Task: estimate the r2SCAN meta-GGA result for HfZr2Co (space group Pnma).
Answer: energy above the convex hull 91 meV per atom, cohesive energy per atom 5.73 eV per atom, Fermi-level density of states 1.20 per eV per atom, γ_band 11.32 mJ/(mol K²), density 8.78 g/cm3 and heat of formation with spin-orbit effects included -0.118 eV per atom

Task: estimate the r2SCAN meta-GGA result for Y5Ru19P12 (space group P-62m).
Answer: energy above the convex hull 0.0 meV per atom, cohesive energy per atom 5.96 eV per atom, Fermi-level density of states 0.42 per eV per atom, γ_band 35.6 mJ/(mol K²) and density 8.54 g/cm3

Q: What does r2SCAN meta-GGA give for HfGeTe (space group P4/nmm)?
A: The energy above the convex hull is 32 meV per atom, the cohesive energy per atom is 4.90 eV per atom, the Fermi-level density of states is 0.13 per eV per atom, the γ_band is 0.90 mJ/(mol K²), the density is 9.77 g/cm3 and the heat of formation with spin-orbit effects included is -0.720 eV per atom.
Experimentally, it has a density of 9.88 g/cm³ (tetragonal, X-ray density).

Task: estimate the r2SCAN meta-GGA result for Ca2Pd9Ga3 (space group C2/c).
Answer: energy above the convex hull 0.0 meV per atom, cohesive energy per atom 4.25 eV per atom, Fermi-level density of states 0.39 per eV per atom, γ_band 12.9 mJ/(mol K²) and density 8.92 g/cm3

Q: What does r2SCAN meta-GGA give for BaRhAgGe (space group P4/nmm)?
A: The energy above the convex hull is 70 meV per atom, the cohesive energy per atom is 4.11 eV per atom, the Fermi-level density of states is 0.44 per eV per atom, the γ_band is 4.16 mJ/(mol K²) and the density is 7.04 g/cm3.

Task: estimate the r2SCAN meta-GGA result for BaLa2CrN4 (space group Cmcm).
Answer: energy above the convex hull 90 meV per atom, cohesive energy per atom 5.24 eV per atom, Fermi-level density of states 0.17 per eV per atom, γ_band 3.20 mJ/(mol K²) and density 6.16 g/cm3

Task: estimate the r2SCAN meta-GGA result for NiAlP (space group F-43m).
Answer: energy above the convex hull 95 meV per atom, cohesive energy per atom 4.44 eV per atom, Fermi-level density of states 0.16 per eV per atom, γ_band 1.11 mJ/(mol K²) and density 4.84 g/cm3

Task: estimate the r2SCAN meta-GGA result for Sr2PtGa3 (space group P63/mmc).
Answer: energy above the convex hull 84 meV per atom, cohesive energy per atom 3.64 eV per atom, Fermi-level density of states 0.31 per eV per atom, γ_band 4.38 mJ/(mol K²), density 7.45 g/cm3 and heat of formation with spin-orbit effects included -0.671 eV per atom

Q: What does r2SCAN meta-GGA give for YNi2Ga3 (space group P6/mmm)?
A: The energy above the convex hull is 6 meV per atom, the cohesive energy per atom is 4.26 eV per atom, the Fermi-level density of states is 0.43 per eV per atom, the γ_band is 6.00 mJ/(mol K²) and the density is 7.48 g/cm3.

Q: What does r2SCAN meta-GGA give for Y2Pt4ZnAl3 (space group P-4m2)?
A: The energy above the convex hull is 23 meV per atom, the cohesive energy per atom is 5.45 eV per atom, the Fermi-level density of states is 0.47 per eV per atom, the γ_band is 11.0 mJ/(mol K²), the density is 10.12 g/cm3 and the heat of formation with spin-orbit effects included is -1.113 eV per atom.

Q: What does r2SCAN meta-GGA give for TlMnSeF2 (space group P4/mmm)?
A: The energy above the convex hull is 97 meV per atom, the cohesive energy per atom is 3.71 eV per atom, the Fermi-level density of states is 0.22 per eV per atom, the γ_band is 2.55 mJ/(mol K²), the density is 6.76 g/cm3 and the heat of formation with spin-orbit effects included is -1.770 eV per atom.

Task: estimate the r2SCAN meta-GGA result for Gd4RuCd (space group F-43m).
Answer: energy above the convex hull 0.0 meV per atom, cohesive energy per atom 4.20 eV per atom, Fermi-level density of states 0.71 per eV per atom, γ_band 10.08 mJ/(mol K²) and density 8.69 g/cm3

Q: What does r2SCAN meta-GGA give for ZrFe4Au (space group F-43m)?
A: The energy above the convex hull is 69 meV per atom, the cohesive energy per atom is 4.78 eV per atom, the Fermi-level density of states is 0.35 per eV per atom, the γ_band is 4.92 mJ/(mol K²), the density is 10 g/cm3 and the heat of formation with spin-orbit effects included is -0.162 eV per atom.

Q: What does r2SCAN meta-GGA give for UPS (space group P4/nmm)?
A: The energy above the convex hull is 21 meV per atom, the cohesive energy per atom is 5.41 eV per atom, the Fermi-level density of states is 0.46 per eV per atom, the γ_band is 3.24 mJ/(mol K²), the density is 8.33 g/cm3 and the heat of formation with spin-orbit effects included is -1.473 eV per atom.
Measurements on it find a Sommerfeld coefficient of 23.01 mJ/(mol K²) (at low temperatures, from the heat capacity, on a single crystal).

Q: What does r2SCAN meta-GGA give for Ca2CoRh2Ir2B4 (space group Fmmm)?
A: The energy above the convex hull is 45 meV per atom, the cohesive energy per atom is 5.97 eV per atom, the Fermi-level density of states is 0.34 per eV per atom, the γ_band is 8.8 mJ/(mol K²), the density is 8.94 g/cm3 and the heat of formation with spin-orbit effects included is -0.618 eV per atom.

Task: estimate the r2SCAN meta-GGA result for Eu(OH)2·H2O (space group P21/m).
Answer: energy above the convex hull 14 meV per atom, cohesive energy per atom 4.10 eV per atom, Fermi-level density of states 0.11 per eV per atom, γ_band 2.00 mJ/(mol K²) and density 4.54 g/cm3
When Eu(OH)2(H2O) (phase not stated) is measured, the density is 4.67 g/cm³.

Task: estimate the r2SCAN meta-GGA result for HfNbCr4 (space group F-43m).
Answer: energy above the convex hull 102 meV per atom, cohesive energy per atom 4.36 eV per atom, Fermi-level density of states 0.54 per eV per atom, γ_band 7.56 mJ/(mol K²), density 9.36 g/cm3 and heat of formation with spin-orbit effects included 0.098 eV per atom

Task: estimate the r²SCAN+rVV10 result for MnPtSe4 (space group P2/m).
Answer: energy above the convex hull 27 meV per atom, cohesive energy per atom 3.94 eV per atom, Fermi-level density of states 0.13 per eV per atom, γ_band 1.86 mJ/(mol K²), density 7.28 g/cm3 and heat of formation with spin-orbit effects included -0.532 eV per atom

Q: What does r²SCAN+rVV10 give for Ag7Te5 (space group C2/m)?
A: The energy above the convex hull is 85 meV per atom, the cohesive energy per atom is 2.88 eV per atom, the Fermi-level density of states is 0.43 per eV per atom, the γ_band is 12.0 mJ/(mol K²), the density is 7.81 g/cm3 and the heat of formation with spin-orbit effects included is 0.018 eV per atom.

Task: estimate the r2SCAN meta-GGA result for chalcopyrite copper indium selenide (CuInSe2) (space group I-42d).
Answer: energy above the convex hull 0.0 meV per atom, cohesive energy per atom 3.40 eV per atom, Fermi-level density of states 0.002 per eV per atom, γ_band 0.020 mJ/(mol K²) and density 5.68 g/cm3
As measured, it has a cohesive energy of 3.239 eV per atom (heat of atomization) and a density of 5.77 g/cm³ (chalcopyrite).

Task: estimate the r2SCAN meta-GGA result for CaSc2MgAu4 (space group R-3m).
Answer: energy above the convex hull 50 meV per atom, cohesive energy per atom 3.96 eV per atom, Fermi-level density of states 0.54 per eV per atom, γ_band 10.24 mJ/(mol K²), density 9.84 g/cm3 and heat of formation with spin-orbit effects included -0.795 eV per atom

Task: estimate the r²SCAN+rVV10 result for CrNbSe4S (space group P21/m).
Answer: energy above the convex hull 0.0 meV per atom, cohesive energy per atom 4.31 eV per atom, Fermi-level density of states 0.26 per eV per atom, γ_band 4.20 mJ/(mol K²) and density 5.57 g/cm3

Task: estimate the r2SCAN meta-GGA result for Ca2AuGe2Si (space group Fmmm).
Answer: energy above the convex hull 5 meV per atom, cohesive energy per atom 4.01 eV per atom, Fermi-level density of states 0.14 per eV per atom, γ_band 1.98 mJ/(mol K²), density 5.64 g/cm3 and heat of formation with spin-orbit effects included -0.686 eV per atom

Task: estimate the r2SCAN meta-GGA result for MoNi2Pt6 (space group C2/m).
Answer: energy above the convex hull 40 meV per atom, cohesive energy per atom 5.62 eV per atom, Fermi-level density of states 0.87 per eV per atom, γ_band 18.45 mJ/(mol K²), density 17.91 g/cm3 and heat of formation with spin-orbit effects included -0.166 eV per atom

Task: estimate the r2SCAN meta-GGA result for Cu6InAl (space group Pmm2).
Answer: energy above the convex hull 29 meV per atom, cohesive energy per atom 3.76 eV per atom, Fermi-level density of states 0.31 per eV per atom, γ_band 5.76 mJ/(mol K²) and density 8.38 g/cm3

Q: What does r2SCAN meta-GGA give for Mg2Al (space group Cmcm)?
A: The energy above the convex hull is 41 meV per atom, the cohesive energy per atom is 2.31 eV per atom, the Fermi-level density of states is 0.43 per eV per atom, the γ_band is 3.06 mJ/(mol K²) and the density is 2.09 g/cm3.

Task: estimate the r2SCAN meta-GGA result for Mg2Ni5GeB2 (space group P4/mbm).
Answer: energy above the convex hull 45 meV per atom, cohesive energy per atom 4.63 eV per atom, Fermi-level density of states 0.50 per eV per atom, γ_band 11.7 mJ/(mol K²) and density 6.64 g/cm3

Task: estimate the r2SCAN meta-GGA result for Y2Ga4Al3 (space group Cmce).
Answer: energy above the convex hull 26 meV per atom, cohesive energy per atom 3.86 eV per atom, Fermi-level density of states 0.31 per eV per atom, γ_band 6.66 mJ/(mol K²) and density 5.23 g/cm3

Q: What does r2SCAN meta-GGA give for La6Co2Sb (space group Immm)?
A: The energy above the convex hull is 127 meV per atom, the cohesive energy per atom is 4.23 eV per atom, the Fermi-level density of states is 0.83 per eV per atom, the γ_band is 17.55 mJ/(mol K²), the density is 6.70 g/cm3 and the heat of formation with spin-orbit effects included is -0.279 eV per atom.

Task: estimate the r2SCAN meta-GGA result for CaLaPdSi3 (space group Fmmm).
Answer: energy above the convex hull 0.0 meV per atom, cohesive energy per atom 4.90 eV per atom, Fermi-level density of states 0.19 per eV per atom, γ_band 2.64 mJ/(mol K²) and density 4.77 g/cm3

Task: estimate the r2SCAN meta-GGA result for Zr5Sn2Ge2 (space group Cmce).
Answer: energy above the convex hull 84 meV per atom, cohesive energy per atom 5.49 eV per atom, Fermi-level density of states 0.62 per eV per atom, γ_band 13.23 mJ/(mol K²), density 7.20 g/cm3 and heat of formation with spin-orbit effects included -0.743 eV per atom

Q: What does r2SCAN meta-GGA give for Ba5Sr2Au4 (space group C2/m)?
A: The energy above the convex hull is 28 meV per atom, the cohesive energy per atom is 3.09 eV per atom, the Fermi-level density of states is 0.72 per eV per atom, the γ_band is 18.7 mJ/(mol K²), the density is 6.27 g/cm3 and the heat of formation with spin-orbit effects included is -0.591 eV per atom.